Calculated properties

Within HSE06 hybrid DFT, a copper vacancy in Al2 Cu2 Se3 Te1 [#5] is found to have a (0/-) acceptor level above the valence band of 0.08 eV and a (0/-) acceptor level below the conduction band of 2.01 eV. In the lab, Fe3Sn2 (R-3m) shows a net moment of 1.26 μB/atom (roughly, at 5 K, by magnetometry, on a single crystal). Fe3Sn2 [R-3m] (+3% biaxial strain in the (0001) plane, other dimensions held) was studied in DFT (PBEsol), where its net spin moment equals 1.22 μ_B/atom. C2 Si1 V5 [#140] was studied in r2SCAN meta-GGA, where its N_3d(EF) of V in states/(eV·V atom) equals 0.56, its N_3p(EF) of Si in states/(eV·Si atom) equals 0.044 and its N_2p(EF) of C in states/(eV·C atom) equals 0.086. Ca3PuN4 [C2/m] was studied in r2SCAN meta-GGA, where its valence band effective density of states Nv at 300 K equals 1.5e+20 cm⁻³, its valence-band separation Ev1 − Ev2 within the VBM spin channel equals 0.02 eV and its energy distance to the opposite-spin VBM equals 0.59 eV. Within r²SCAN + SOC, Ag2 Ge1 S3 [#36] (remark: The undoped crystal's own electrons and holes change the coefficient by 10 μV/K or more up to 10¹⁸ per cm³ at 900 K, and the second set's often at heavier doping and lower temperature too. Those values hang on the gap, and on giving electrons and holes the same relaxation time. r2SCAN usually makes a gap too narrow. HSE06 gives these bands a gap of 1.62 eV) is found to have a Seebeck coefficient S (undoped, DOS scattering, 600 K) of -765 μV/K and a Seebeck coefficient S (undoped, DOS scattering, 900 K) of -502 μV/K. CsTlCaCl6 [P312] was studied in r²SCAN+rVV10, where its energy above hull (E_hull) equals 45 meV/atom, its crystal binding energy relative to isolated atoms equals 3.35 eV/atom, its crystal density equals 3.11 g/cm3 and its formation energy with SOC equals -1.874 eV/atom. Within HSE06 hybrid DFT, La1 Li2 Np1 O2 Se2 [#99] is found to have a computed minimum direct band gap of 2.36 eV. Within r2SCAN meta-GGA, CaZnAl3 [I-4m2] is found to have an absorptive part of the interband relative permittivity at 0.5 eV of 14, an absorptive part of the interband relative permittivity at 0.75 eV of 32, an absorptive part of the interband relative permittivity at 1 eV of 34, an absorptive part of the interband relative permittivity at 1.25 eV of 20, an absorptive part of the interband relative permittivity at 1.5 eV of 22 and an absorptive part of the interband relative permittivity at 2 eV of 31. Mg2RhZn [Cmcm] was studied in r2SCAN meta-GGA, where its compression modulus equals 84 GPa. nickel hafnium antimonide (Ni2HfSb) [#194] was studied in r2SCAN meta-GGA, where its energy below which phonons contribute half of the electrical resistivity at 77 K equals 12 meV. Within HSE06+D3, Al2 Ga2 In2 Se1 Te5 [#8] (+3% uniaxial strain parallel to [010]) is found to have a lattice constant a of 17.68 Å, a lattice parameter b of 4.229 Å, a c lattice constant of 10.74 Å, a crystal density of 4.874 g/cm3, an average nearest-neighbour interatomic distance of 2.615 Å and a minimum first-shell coordination distance d_min of Ga of 2.426 Å. As measured, Mn3Ge (D0_22, I4/mmm) has a saturation moment per atom of 0.23 μB (298 K, composition Mn3.4Ge). Within LDA+SOC, hexagonal Mn3Ge [#194] is found to have a net spin moment of 1.43 μ_B/atom. Within r2SCAN meta-GGA, MgPdAuZn [Pmmm] is found to have a DOS at the Fermi level of 0.32 per eV per atom. A carbon-on-arsenic substitution in orthorhombic BaZn2As2 (4c lattice site at (0.35, 0.25, 0.04) in reduced coordinates) was studied in r²SCAN with HSE06 band edges, where its (0/-) acceptor level above the valence band equals 0.01 eV and its (0/-) acceptor level below the conduction band equals 0.77 eV. F4 H8 Mg1 N2 [#14] was studied in r²SCAN+rVV10, where its stiffness coefficient c11 equals 84.4 GPa, its stiffness coefficient c12 equals 29.0 GPa, its stiffness coefficient c13 equals 41.5 GPa, its stiffness coefficient c22 equals 93.2 GPa, its stiffness coefficient c23 equals 31.8 GPa and its stiffness coefficient c33 equals 98.8 GPa. Within r²SCAN+rVV10, Fm-3m Yb(110) on F-43m ZnS(110) (remark: this method failed a lab check: work of separation) is found to have a work of interfacial separation of 2.02 J/m2.